Calculated properties

r2SCAN gives BaB4S7 (space group Pmn2_1) a max. longitudinal piezo coefficient e of 0.31 C m⁻², a maximum longitudinal piezoelectric strain coefficient of 2.3 pC/N, a maximum shear piezoelectric coefficient d of 2.7 pC/N, an abs(dh) of 0.1 pC/N, a maximum longitudinal piezoelectric voltage coefficient g33* of 26.3 mV m/N and a maximum thickness-mode electromechanical coupling coefficient k_t² of 0.7 %.

r2SCAN+rVV10 gives C20H18CdN2O10 (space group P-1) an effective mass mn* for electrons 10° away from [1−10] of 2.2 m₀, an effective mass mn* for electrons 7° away from [11−1] of 11 m₀ and an effective mass mn* for electrons 21° away from the c axis of 18 m₀.

r2SCAN predicts that WC in contact with Ga2AsP(110) has a specific interface energy γi of 2.19 J m⁻².

r2SCAN gives Tb2MgPd2 (space group P4/mbm) a Vzz(Mg) of 0.96 ×10²¹ V/m², a Mg-site field-gradient asymmetry parameter of 0.00, an absolute value of eQV_zz/h at the magnesium nucleus of 4.61 MHz, a highest nuclear quadrupole resonance frequency of magnesium of 1.38 MHz, a Vzz(Pd) of 7.75 ×10²¹ V/m² and a Pd-site field-gradient asymmetry parameter of 0.52.

r2SCAN+rVV10 with HSE06 band edges predicts that a nitrogen atom occupying a sulfur lattice site in YGaS3 (space group Ama2) (site 4b at 0.25 0.28 0.23, in the growth that favours it most) (remark: further charges may be stable) has a ΔHf (EF = E_VBM + Eg/2) of 1.75 eV.

r2SCAN gives a pair made of a rhenium atom occupying a molybdenum lattice site and the sulfur vacancy in 2H-molybdenum(IV) sulfide (space group P6_3/mmc) (remark: the donor level of Re_Mo is probably too deep) a binding energy (positive means attraction) for (Re_Mo-V_S)^• formed from Re_Mo^• + V_S^× of 0.09 eV, a binding energy (positive means attraction) for (Re_Mo-V_S)^× formed from Re_Mo^• + V_S′ of 0.73 eV and a binding energy (positive means attraction) for (Re_Mo-V_S)′ formed from Re_Mo^× + V_S′ of 0.88 eV.

r2SCAN predicts that FeRuRh4 (space group Pmmm) has a total magnetic moment per atom of 0.00 Bohr magnetons per atom.

PET-MAD-S 1.6+D3(BJ) (machine-learned potential) predicts that Rb2AgAuCl5F (space group Fmm2) has a lowest q = 0 optical phonon frequency ν_opt (minus sign if imaginary) of -53.83 cm^-1.

r2SCAN with HSE06 band edges predicts that F on O's site in Ca2Al2Sn2O9 (space group Pbcn) (site 4c at 0 0.47 0.25, in the growth that favours it most) (remark: further charges may be stable) has a formation energy in the +1 charge state with the Fermi level at the valence band maximum of -2.43 eV and a formation energy in the -1 charge state with the Fermi level at the valence band maximum of 6.61 eV.

r2SCAN gives KNb3O6(TeO3)2 (space group Pbcm) a bandgap (r2SCAN, SOC not included) of 2.97 eV.

r2SCAN+rVV10 gives C18H20N8O2Pt (space group P-1) a shortest O–H distance of 0.97 angstrom, a shortest N–H distance of 1.03 angstrom, a shortest C–H distance of 1.08 angstrom, a shortest C–N distance of 1.16 angstrom, a smallest carbon–carbon separation d_min of 1.38 angstrom and a shortest Pt–C distance of 1.97 angstrom.

r2SCAN with HSE06 band edges predicts that antisite oxygen on the sulfur sublattice in Sm2Ti2O5S2 (space group I4/mmm) (in the growth that favours it most) has a ΔHf (EF = E_VBM + Eg/2) of 0.73 eV.

r2SCAN+U gives Mg3Ni5O8 (space group R-3m) an energy above the convex hull of 9 meV atom⁻¹ and a calculated density of 5.56 g/cc.

r2SCAN shifted to the HSE06 gap predicts that cadmium monoxide (space group I4/m) has a refractive index at 589 nm (E ⊥ c) of 2.34 and a refractive index nc at 589 nm of 2.13. Measurements on CdO (Fm-3m) find a refractive index of 2.49 (at 670.8 nm, 298 K).

r2SCAN predicts that Tl3BiNp2O9 (space group P-3m1) has a size of the spin moment per neptunium atom with spin-orbit interaction included of 0.98 μ_B.

PBEsol gives Hf2Nb5 (space group R-3m) a lowest q = 0 optical phonon frequency ν_opt (minus sign if imaginary) of 29.13 cm^-1.

r2SCAN predicts that SrGe(AsO4)2 (space group C2/m) has an energy above the convex hull of 28 meV atom⁻¹, an atomisation energy per atom of 4.72 eV per atom and a calculated density of 4.62 g/cc.

r2SCAN+rVV10 predicts that non-crystalline (SiO2)0.671(Y2O3)0.22(MgO)0.11 (remark: a learned potential made the glass) has a Cahill–Pohl κ_min at room temperature of 1.1 W/m·K, a Cahill–Pohl κ_min in the high-temperature limit of 1.2 W/m·K, a compressional wave velocity of 5.77 km/s and a shear wave velocity of 3.27 km/s.

r2SCAN+rVV10 gives non-crystalline Ge14Te38Se48 (remark: a learned potential made the glass) a harmonic phonon specific heat at 100 K of 0.194 J g⁻¹ K⁻¹, a harmonic phonon specific heat at 150 K of 0.223 J g⁻¹ K⁻¹, a harmonic phonon specific heat at 200 K of 0.237 J g⁻¹ K⁻¹, a harmonic phonon specific heat at 250 K of 0.244 J g⁻¹ K⁻¹, a harmonic phonon specific heat at room temperature of 0.248 J g⁻¹ K⁻¹ and a harmonic phonon specific heat at 400 K of 0.252 J g⁻¹ K⁻¹.

r2SCAN predicts that SrCuScSeS2 (space group Cmcm) has a static k value of 18.9.

r2SCAN gives TiPd2Al3 (space group P4/mmm) a volume-normalised absorption cross-section of a small spherical particle in water over 400–700 nm of 20 μm²/μm³ and a volume-normalised absorption cross-section of a small spherical particle in water over 700–1350 nm of 4.7 μm²/μm³.

r2SCAN+rVV10 gives Zn2AuGaTe4 (space group I-42m) (remark: without LO-TO splitting) a maximum zone-center phonon frequency (no LO-TO splitting) of 212 cm^-1.

B3PW91 gives B20 RuGe (+0.75% biaxial strain in the (111) plane) (remark: doubtful) a calculated bandgap energy of 0.99 eV. Experimentally, unstrained RuGe (B20 cubic, P213) has a band gap of 0.15 eV (ceramic, electrical resistivity).

r2SCAN with HSE06 band edges gives C on N's site in La3ONS2 (space group C2/m) (in the growth that favours it most) a ΔHf (EF = E_VBM + Eg/2) of 2.29 eV.